[DFT (r2SCAN)] cementite (Fe3C) in Pnma: hyperbolic bandwidth = 0.00 eV, average interband dielectric loss factor ε″ over the 800–2500 nm band = 48
[r2SCAN+rVV10] AuSn3Te2 in I4/mmm, No. 139: ε″ (interband, 3 eV) = 12, ε″ (interband, 5 eV) = 4.5
[DFT (PBEsol)] Hf2C in Fd-3m, No. 227: density of states within about 0.4 eV of the Fermi energy = 0.375 states/eV per atom
[r2SCAN+rVV10] PdPoI2 in P21/m, No. 11: d_NN(Pd–Po) = 2.69 angstrom, d_NN(Pd–I) = 2.79 angstrom, d_NN(Po–I) = 3.19 angstrom
[DFT (r2SCAN)] ScMnP in P-62m, No. 189: Re ε_r at 633 nm wavelength = 4.2, absorptive part ε_2 of the complex permittivity for 633 nm light = 19
[r2SCAN+rVV10] RbNa5Te3 in Cmcm, No. 63: ΔE_hull = 38 meV per atom, crystal binding energy relative to isolated atoms = 2.66 eV/atom, density ρ = 3.26 g/cm3, E_form (SOC) = -1.094 eV/atom
[DFT (r2SCAN)] Na3Ga(PO4)2 in P-1, No. 2: bulk modulus K = 53 GPa
[DFT (LDA)] YLiO2 in R-3m, No. 166: hole eff. mass (directional harmonic avg.) = 1.296 m₀, C11 = 206.5 GPa, C12 = 63.53 GPa, C13 = 54.05 GPa, C33 = 241.8 GPa
[DFT (r2SCAN)] K3Na6AsP2 in Immm: average distance from As to its 8 nearest neighbors = 3.160 angstrom
[DFT (r2SCAN)] BaSrCdB2O6 in Cm, No. 8: V/N = 13 Å³/atom
[DFT (r2SCAN)] HfSb in Cmcm: Hf-5d N(E_F) per eV per Hf atom = 0.92, Sb-5s N(E_F) per eV per Sb atom = 0.012, Sb-5p N(E_F) per eV per Sb atom = 0.17
[DFT (r2SCAN)] Ti2Ir2GaAl in P-6m2, No. 187: V/N = 15 Å³/atom
[hybrid DFT (HSE06)] InVCl4 in C2/c: calculated bandgap = 1.7 eV
[DFT (PBEsol)] HfPdSi in Pnma, No. 62: V/N = 16 Å³/atom [observed: volume 16.05 Å³/atom (diffraction)]
[DFT (r2SCAN)] YGe64 in P-43m, (111) surface: surface energy = 1.0 J m-2
[SevenNet-0 (machine-learned potential)] Nb2NiAs in P21/m, No. 11, (010) surface, 7.2 Å film: surface energy = 1.7 J m-2
[DFT (r2SCAN)] Y3Sc4Rh4 in Immm, No. 71: mean atoms-in-molecules (AIM) charge on Y = 1.58 e, mean atoms-in-molecules (AIM) charge on Sc = 1.36 e, mean atoms-in-molecules (AIM) charge on Rh = -2.54 e
[DFT (r2SCAN)] Li4Mn3NbS8 in R-3m, No. 166: magnetization = 0.60 T, spin polarisation at the Fermi level = 100 %
[r2SCAN with spin–orbit coupling] CaAl2C2 in P-3m1, No. 164 (remark: The undoped crystal's own electrons and holes change the coefficient by 10 μV/K or more up to 10¹⁸ per cm³ at 900 K, and the second set's often at heavier doping and lower temperature too. Those values hang on the gap, and on giving electrons and holes the same relaxation time. r2SCAN usually makes a gap too narrow. HSE06 gives these bands a gap of 1.59 eV): S (undoped, τ ∝ 1/DOS, 600 K) = -655 μV K⁻¹, S (undoped, τ ∝ 1/DOS, 900 K) = -514 μV K⁻¹
[DFT (r2SCAN)] KPdCr2O8 in P-3: magnetic moment = 0.0 μ_B/atom
[DFT (r2SCAN)] SrCa5Zn6 in Cmmm: L* (CIELAB colour) = 79, color coordinate a* = -6, CIELAB b* = -2, metric chroma C*_ab = 6
[DFT (r2SCAN)] CuMgP4O12 in C2/c, No. 15: V/N = 12 Å³/atom
[r2SCAN with spin–orbit coupling] MnPt12Sn3 in P4/mmm, No. 123: magnetocrystalline anisotropy constant = 0.49 MJ/m³, magnetocrystalline anisotropy (MCA) = 0.78 meV per magnetic atom, μ₀H_K = 5.2 T, magnetic hardness parameter κ = 3.34, theoretical (BH)_max = 11 kJ/m³, spin-only saturation magnetization μ₀M_s = 0.23 T
[r2SCAN with HSE06 band edges] SrCa3Hf4O12 in Pm, No. 6, lithium at the calcium position, site 1b at 0.98 0.5 0.91: number of unpaired electrons in the +2 charge state = 1, number of unpaired electrons in the +1 charge state = 0.00, number of unpaired electrons in the 0 charge state = 1, number of unpaired electrons in the -1 charge state = 0.00